Calculated properties

Calculations on hexagonal CdMg5 (space group P-62m) with DFT (PBEsol) yield a calculated band gap of 0.0 eV.
Calculations on Sc2B2O5F2 (space group I-42m) with r2SCAN meta-GGA yield a calculated band gap of 5.0 eV.
Calculations on monoclinic GeN4SnZn2 (space group Pc) with r2SCAN meta-GGA yield a calculated band gap of 1.3 eV.
With DFT (PBE), we obtain for orthorhombic B6Cr2La (space group Immm) a calculated band gap of 0.0 eV.
With HSEsol, we obtain for rhombohedral RbS5ScZn3 (space group R3m) a calculated band gap of 2.7 eV.
Calculations on orthorhombic AuSr (space group Cmcm) with r2SCAN meta-GGA yield a calculated band gap of 0.0 eV.
With r2SCAN+rVV10, we obtain for tetragonal O4RhSb (space group I41md) a calculated band gap of 0.8 eV.
Calculations on CGeTi2 MAX phase (external pressure of 3 GPa) with r2SCAN meta-GGA yield a calculated band gap of 0.0 eV. When CGeTi2 (P63/mmc) at ambient pressure is measured, the band gap is 0 eV (a metal, no gap).
With HSE06 hybrid DFT, we obtain for orthorhombic AgI4Li3 (space group Pmn21) a calculated band gap of 4.4 eV.
Calculations on scheelite-type MoO4Sr with DFT (PBEsol) yield a calculated band gap of 3.7 eV.
With DFT-LDA, we obtain for orthorhombic GeO6Si2 (space group C222) (+2.4% (100) biaxial strain, out-of-plane dimension fixed) a calculated band gap of 3.9 eV.
With GW (G₀W₀@PBE), we obtain for cubic KNa2Sb (space group Fm-3m) (external pressure of 6 GPa) a calculated band gap of 2.5 eV. When KNa2Sb (Fm-3m) at ambient pressure is measured, the band gap is 1.0 eV.